Simulation summary

crystal; space group; system; theory; result; expt.
B2 NiAl; Pm-3m; -; PBEsol; "DOS within ~0.2 eV of EF 0.411 states/eV per atom; avg. Fermi velocity vF 7.266 10⁵ m/s; isotropic shear modulus μ (Hill approximation) 79.14 GPa; E_Hill 206.0 GPa; ν (Hill average) 0.301; polycrystalline P-wave velocity 6.777 km s⁻¹"; shear modulus = 71.5 GPa (B2, 298 K), Young's modulus = 206 GPa (B2), Poisson's ratio = 0.313 (298 K)
TiHfCP; P4/mmm; -; LDA; "DOS within ~0.2 eV of EF 0.372 states/eV per atom; avg. Fermi velocity vF 5.833 10⁵ m/s"; -
ordered Ti0.5Hf0.5C; I4_1/amd; lattice fixed to that of TiTaC2; PBE; DOS within ~0.2 eV of EF 0.137 states/eV per atom; -
AlB2-type NbB2; -; -1% [0001] uniaxial strain; PBEsol; "DOS within ~0.2 eV of EF 0.324 states/eV per atom; avg. Fermi velocity vF 8.347 10⁵ m/s; orientationally averaged unscreened plasma frequency 8.492 eV; intraband plasma energy for polarisation parallel to the basal plane 8.305 eV; c-axis Drude plasma frequency 8.853 eV; direction-averaged ρλ 6.128 10⁻¹⁶ Ω m²"; -
LaCu2; P6/mmm; -; LDA; "DOS within ~0.2 eV of EF 0.589 states/eV per atom; avg. Fermi velocity vF 5.552 10⁵ m/s"; -
ZrNb2C; P6_3/mmc; -; PBE; DOS within ~0.2 eV of EF 1.006 states/eV per atom; -
Li; Im-3m; (111) in-plane biaxial strain of -0.75%; PBE; "DOS within ~0.2 eV of EF 0.479 states/eV per atom; avg. Fermi velocity vF 8.380 10⁵ m/s; orientationally averaged unscreened plasma frequency 6.746 eV; intraband plasma energy for polarisation parallel to the basal plane 6.761 eV; c-axis Drude plasma frequency 6.716 eV; direction-averaged ρλ 9.354 10⁻¹⁶ Ω m²"; unstrained Li (Im-3m): plasma energy = 6.4 eV (by fitting optical data), plasma energy = 6.4 eV (Drude fit to optical data)
HfTiN2; P4/nmm; -; LDA; DOS within ~0.2 eV of EF 0.382 states/eV per atom; -
TaZr2C2N; P3m1; -; r2SCAN; "DOS within ~0.2 eV of EF 0.277 states/eV per atom; isotropic shear modulus μ (Hill approximation) 178.9 GPa; E_Hill 438.0 GPa; elastic stiffness c11 496.2 GPa; elastic stiffness c12 138.6 GPa; elastic stiffness c13 159.1 GPa"; -
Mn3Fe3Zr2N2; P-4m2; -; PBE; DOS within ~0.2 eV of EF 0.625 states/eV per atom; -
Ti2CuAl; I4/mmm; -; r2SCAN; "DOS within ~0.2 eV of EF 1.091 states/eV per atom; avg. Fermi velocity vF 3.227 10⁵ m/s; orientationally averaged unscreened plasma frequency 4.989 eV; intraband plasma energy for polarisation parallel to the basal plane 5.276 eV; c-axis Drude plasma frequency 4.359 eV; direction-averaged ρλ 7.624 10⁻¹⁶ Ω m²"; -
PbNi2O3; Cmmm; -; WC; "DOS within ~0.2 eV of EF 0.651 states/eV per atom; near-EF spin polarization -34.22 %; max. atomic spin moment ms 0.270 μB"; -